rutile-type TaO$_2$ | mBEEF | mean atomic volume 11.6 Å^3/atom [expt.: TaO2 (I41/a): volume = 11.31 Å³/atom (diffraction)]
rhombohedral La$_4$C$_2$S (#166) | r2SCAN+rVV10 | elastic stiffness C11 99.8 GPa | elastic stiffness C12 36.7 GPa | elastic stiffness C13 19.4 GPa | elastic stiffness C33 73.1 GPa | elastic stiffness C44 -0.3 GPa | elastic stiffness C14 0.6 GPa
monoclinic KUSe$_2$Cl (#11) | r2SCAN+rVV10 | net magnetization 0.40 μ_B/atom
orthorhombic BaCo$_2$S$_3$ (barium cobalt sulfide) (#63) | DFT-r2SCAN | site-averaged Co spin moment (incl. induced contributions) 2.47 μB
tetragonal MnPd(001)/tetragonal TiAlN$_2$(001) [rock salt (100)] interface | r2SCAN+rVV10 | ideal work of separation (W$_{sep}$) 2.97 J/m2 | minimum atom–atom distance between film and substrate 2.09 Å | ΔΦ (MnPd relative to TiAlN$_2$) 2.66 eV
CeMnSi (P4/nmm) | DFT-r2SCAN | G 48.3 GPa | elastic modulus (E) 115 GPa | ν 0.19 | volumetric mass density 5.88 g/cm3 | B 61.3 GPa | elastic anisotropy (universal index) 0.32
tetragonal intermetallic NdZnBi$_2$ (#129) | r2SCAN+rVV10 | formation energy -0.51 eV/atom
bixbyite In$_2$O$_3$ (#206), C$_{\mathrm{O}}$-Sn$_{\mathrm{In}}$ | DFT-HSE06 (remark: shallow levels aren't counted) | most negative stable charge state 0 e
triclinic C$_6$H$_8$N$_2$O$_2$ (#2) | r2SCAN+rVV10 | energy above the convex hull 115 meV/atom | cohesion energy 4.83 eV/atom | volumetric mass density 1.56 g/cm3
orthorhombic Cd$_3$BeO$_4$ (cadmium beryllium oxide) (#31), n-type carriers | r2SCAN + spin-orbit coupling (remark: The undoped crystal's own electrons and holes change the coefficient by 10 μV/K or more up to 10¹⁸ per cm³ at 900 K, and the second set's often at heavier doping and lower temperature too. Those values hang on the gap, and on giving electrons and holes the same relaxation time. r2SCAN usually makes a gap too narrow. HSE06 gives these bands a gap of 1.84 eV) | Seebeck coefficient α for a doping density of 1e+18/cm³ at 900 K -413 uV/K | Seebeck coefficient α for a doping density of 1e+19/cm³ at 900 K -246 uV/K | Seebeck coefficient α for a doping density of 1e+20/cm³ at 900 K -97 uV/K
Sr2PdSnO6 (P21/c) | DFT-HSE06 | calculated smallest direct band-gap energy E$_g$,dir 2.00 eV | bandgap calculated with spin–orbit coupling (SOC) 1.97 eV | calculated direct gap E$_g$,dir with spin-orbit coupling included 1.97 eV
monoclinic CdSn$_2$O$_2$BrCl (#8) | r2SCAN+rVV10 | m$_e$* at 6° from a 0.36 m_e | electron effective mass along b 0.47 m_e | effective mass of electrons at an angle of 6° to the normal of the ab plane 1.0 m_e